Computed values

formula & symmetry & case & measured & theory & remark & heat of formation [eV/atom] \\
\hline
SrCa$_3$Zn$_2$N$_4$ & Amm2 & - & - & PBEsol & - & -0.7 \\
Bi$_2$MoO$_5$Br$_2$ & Amm2 & - & - & r²SCAN+rVV10 & - & -1.5 \\
NiRuSi$_4$ & P4/mmm & (1+1) SL & - & r2SCAN & doubtful: it includes the strain energy of another functional's geometry & -0.3 \\
Ba$_2$Nb$_3$O$_9$ & P-3m1 & - & - & r2SCAN & - & -3.1 \\
Ta$_5$Se$_2$ & I4/mmm & - & - & vdW-DF3-opt2 & - & -0.4 \\
Ti$_3$NbCN$_3$ & Cm & - & - & WC & doubtful: it includes the strain energy of another functional's geometry & -1.7 \\
YPd$_3$Be$_2$ & P6/mmm & - & - & r2SCAN & - & -0.7 \\
BeICl & I2$_1$2$_1$2$_1$ & - & - & r²SCAN+rVV10 & - & -1.1 \\
TiVC$_2$ & P4/mmm & - & - & PBEsol & - & -0.7 \\
FrMnF6 & Pbca & - & - & r²SCAN+U & - & -2.4 \\
alpha-thorium silicate & - & - & formation enthalpy -2144 kJ/mol (powder, 298 K, oxide melt solution calorimetry) & r2SCAN & - & -3.6 \\
ordered Cd$_{0.5}$Hg$_{0.5}$S & P-4m2 & - & - & PET-MAD-S 1.6 (machine-learned potential) & - & -0.5 \\
BaNi$_2$CoO$_6$ & P312 & - & - & r2SCAN & - & -1.6 \\
ScIr$_4$Al$_8$ & I4/mmm & - & - & PBE & - & -0.7 \\
Mn$_2$ZnH & I-4m2 & - & - & r2SCAN & - & -0.1 \\
BaMnSb$_2$ & I4/mmm & - & - & r2SCAN & - & -0.8 \\
AuSiSb & Cc & - & - & r²SCAN+D4 & - & 0.0 \\
Eu$_3$Al$_2$P$_4$ & C2/c & - & - & r2SCAN & - & -1.2 \\
HfTi$_2$TaN$_4$ & P3m1 & - & - & PBE & - & -1.5 \\
Th$_3$Ge$_2$ & P4/mbm & - & - & r2SCAN & - & -0.7 \\
NaBi & Pm-3m & no spin & NaBi (P4/mmm): formation enthalpy -15.6 kcal/mol (298 K) & r²SCAN+rVV10 & - & -0.3 \\
beta-lithium thiophosphate & - & - & - & r2SCAN & - & -1.1 \\
HfAlCN & P3m1 & - & - & r²SCAN+D3(BJ)-ATM & - & -0.5 \\
BaGaGeH & P3m1 & - & - & MS2 & - & -0.5 \\